Computed values

## BaTi₆O₁₃ (C2/m)
r2SCANh results
volume: 13.0 Å³ per atom
measured: BaTi6O13 (P-1): volume = 11.44 Å³/atom (diffraction)

## Pt5GeSb (P4/mmm)
r2SCAN meta-GGA results
volume: 16.6 Å³ per atom

## Ti₄AlC₂Te (P6̄m2)
r2SCAN+rVV10 results
calculated band gap: 0.00 eV

## Y₂Se₃ (C2/m)
r2SCAN + SOC results
valence split off energy: 0.42 eV
valence spin splitting: 0.00 meV
valence spin splitting coefficient α: 0.00 eV Å
conduction spin splitting: 0.00 meV
conduction spin splitting coefficient α: 0.00 eV Å